LaPd2Ge2 (space group I4/mmm) by PBEsol -> volume 19.0 Å^3/atom
Na₂SrHgSb₂ (space group Pmc2₁, #26) by r2SCAN+rVV10 -> volume 28.9 Å^3/atom
C15 Laves phase BaPd2 (space group Fd-3m) by PBE -> volume 22.0 Å^3/atom
YbPb (space group P4/mmm, #123) by r²SCAN -> volume 28.3 Å^3/atom; vs measured: volume 28.72 Å³/atom (diffraction)
MnCrSbO₆ (space group P-42₁m, #113) by r²SCAN -> volume 10.3 Å^3/atom
VCr (space group Pm-3m, #221) by PBEsol -> volume 11.9 Å^3/atom
Nd₂NiGe₃ (space group Imm2, #44) by r²SCAN -> volume 21.2 Å^3/atom
K₄ZnAs₂ (space group R-3m, #166), under 1.5 GPa by SevenNet-0 (machine-learned potential) -> volume 34.1 Å^3/atom; vs measured: K4ZnAs2 (R-3m) at ambient pressure: volume 36.67 Å³/atom (293 K, diffraction)